{"compound": "TaCoBaO5", "space_group": "C2/c, No. 15", "system": "(010)-oriented surface, 9.5 Å film", "method": "vdW-DF-C09", "net magnetic moment [μB per atom]": 0.50}
{"compound": "MnZnMg14O16", "space_group": "P4/mmm, No. 123", "method": "r2SCAN+U", "net magnetic moment [μB per atom]": 0.00}
{"compound": "V2IrPt5", "space_group": "Amm2", "method": "r²SCAN", "net magnetic moment [μB per atom]": 0.09}
{"compound": "K2NiF4-type FeK2F4", "method": "r2SCAN+U", "net magnetic moment [μB per atom]": 0.00}
{"compound": "Ir2Cr", "space_group": "C2/m, No. 12", "method": "LDA", "net magnetic moment [μB per atom]": 0.00}
{"compound": "FrNi(SeO4)2", "space_group": "P-1", "method": "r2SCAN+U", "net magnetic moment [μB per atom]": 0.00}
{"compound": "MnCuYGe2", "space_group": "I-4m2, No. 119", "method": "N12", "net magnetic moment [μB per atom]": 0.55}
{"compound": "Cr2Mn", "space_group": "Cmcm", "method": "r²SCAN", "net magnetic moment [μB per atom]": 0.00}
{"compound": "LiNiPO4", "space_group": "Pnma", "method": "PBE+U", "remark": "in its own antiferromagnetic order", "net magnetic moment [μB per atom]": 0.00}
{"compound": "infinite-layer YNiO2", "space_group": "P4/mmm", "method": "LDA (VWN)", "remark": "doubtful", "net magnetic moment [μB per atom]": 0.00}
{"compound": "Mg5CaAs4", "space_group": "P-3m1, No. 164", "method": "r²SCAN", "net magnetic moment [μB per atom]": 0.00}
{"compound": "IrTiGe", "space_group": "Pnma, No. 62", "method": "r²SCAN", "net magnetic moment [μB per atom]": 0.00}
{"compound": "pyrochlore V2Lu2O7", "method": "HSE06", "net magnetic moment [μB per atom]": 0.18, "experiment": "net moment = 0.176 μB/atom (at 5 K, by magnetisation measurements, on a polycrystal)"}
{"compound": "Mn2YSi3", "space_group": "Cmcm, No. 63", "method": "r²SCAN", "net magnetic moment [μB per atom]": 0.00}
{"compound": "CsTb3Cu8Ge8", "space_group": "P4/mmm", "method": "r²SCAN", "remark": "4f moments left out", "net magnetic moment [μB per atom]": 0.00}
{"compound": "Zn3Co2La3", "space_group": "Cmcm, No. 63", "method": "r²SCAN", "net magnetic moment [μB per atom]": 0.00}